First-principles data

Hg3SbTe5Tl in R-3m, No. 166; r²SCAN+rVV10; formation energy per atom -0.2 eV atom⁻¹
α-Mg; DFT (PBEsol); density 1.792 g/cm^3; mean distance to the closest neighbouring atom 3.163 Å; length of lattice vector a 3.177 Å; length of lattice vector c 5.155 Å; mean distance d_avg of the 12 nearest atoms from the Mg site 3.170 Å; vs experimental value: density 1.74 g/cm³ (cast), a = 3.203, c = 5.202 Å (hexagonal)
K2NiSb2 in Cmcm, No. 63; r²SCAN+rVV10; density 4.16 g/cm^3; signed distance to the hull of all other phases (positive above) 34 meV per atom; cohesion energy 2.89 eV atom⁻¹
Ru4CuNi in P-3m1, 1 + 1 superlattice; PET-OMat-S (machine-learned potential); GH 110.8 GPa; Young's modulus (Voigt–Reuss–Hill average) 286.1 GPa; C11 428.0 GPa; C12 156.7 GPa; C13 122.5 GPa; C33 396.4 GPa
AlInN2 in R3m, No. 160, ε_biax = +1% in the (0001) plane; PET-MAD-S 1.6 (machine-learned potential); strain energy per atom 2.864 meV per atom; mean biaxial stress (tension positive) 3.499 GPa
Al2CuTi in P4/mmm, No. 123; isotropic Eliashberg theory in PBEsol; isotropic Eliashberg Tc 0.0 K
Li2MnOS in Imma; DFT (r2SCAN); calculated minimum direct energy gap 1.39 eV
BaCoS2 in P4/nmm, No. 129; DFT (PBEsol); volume 20 Å3/atom; vs experimental value: volume 23.32 Å³/atom (diffraction)
Cl3FSn in P6_3/m, No. 176; hybrid DFT (HSE06); calculated E_gap 4.3 eV
Bi2FO4Y in P4/mmm, No. 123; PET-OMat-S (machine-learned potential) (remark: doubtful: the cell is unstable against strain in DFT); C11 170.7 GPa; C12 87.74 GPa; C13 29.50 GPa; C33 119.5 GPa; C44 -42.77 GPa
CN3SiTi3 in P4mm, No. 99; DFT (r2SCAN); calculated E_gap 0.0 eV
BaGaBO3H2 in P63/m; PBE0@PBE; calculated width of the largest electronic gap close to EF 5.690 eV; calculated highest occupied to lowest unoccupied eigenvalue gap 5.690 eV
Cs4F4PbS in Cm, No. 8; DFT (r2SCAN); density 4.89 g/cm^3; signed distance to the hull of all other phases (positive above) 53 meV per atom; cohesion energy 3.57 eV atom⁻¹
NaZrTcH6 in F-43m; DFT (r2SCAN); volume 8 Å3/atom
Cl3CsSn in P2_1/c, No. 14; DFT (PBE); formation energy per atom -1.5 eV atom⁻¹
AuPt3Zn4 in I4/mmm, No. 139; DFT (r2SCAN); formation energy per atom -0.5 eV atom⁻¹